Calculated properties

| Crystal | Space group | Case | lab value | Method | Volume [Å³ per atom] |
|---|---|---|---|---|---|
| tetragonal BaLi2GeS4 | #82 | - | - | DFT (PBEsol) | 25.2 |
| monoclinic TiSeS4 | #10 | biaxial ε∥ = -2.4%, (100) plane | - | PET-OMAD-S+D3(BJ) (machine-learned potential) | 17.7 |
| rhombohedral CdZn5S6 | #146 | ε_[11-20] = +1.5%, uniaxial | - | HSE06 hybrid DFT | 20.9 |
| PtTl2F6 | P-3m1 | +3% uniaxial strain along [1-100] | - | r2SCAN meta-GGA | 16.3 |
| CsCu3S2 | P-3m1 | - | - | PET-MAD-S 1.6+D3(BJ) (machine-learned potential) | 25.9 |
| rhombohedral RbVF6 | #166 | - | - | DFT (PBEsol) | 15.9 |
| tetragonal Cd3ZnTe4 | #115 | - | - | DFT (PBEsol) | 32.6 |
| cubic Rh3Zn | #221 | - | - | r2SCAN meta-GGA | 13.6 |
| Er2ZnS4 | Pnma | - | - | r2SCAN meta-GGA | 23.3 |
| rhombohedral ZnAlSbTe | #160 | - | - | PET-OMat-S (machine-learned potential) | 29.9 |
| KTaO3 | Pm-3m | +0.5% uniaxial strain along [110] | unstrained KTaO3 (Pm-3m): volume 12.69 Å³/atom (298 K, diffraction) | r2SCAN meta-GGA | 12.8 |
| Sc4AuAg2Cd | R-3m | - | - | r2SCAN+D3(BJ) | 19.8 |
| triclinic AgAl7 | #2 | - | - | r2SCAN meta-GGA | 16.2 |
| triclinic PtZn15Sn16Sb16P16 | #1 | - | - | r2SCAN+rVV10 | 26.3 |
| hexagonal CsSnBi | #186 | - | - | r2SCAN+rVV10 | 42.7 |
| La3AgGeS7 | P63 | - | - | r2SCAN meta-GGA | 23.3 |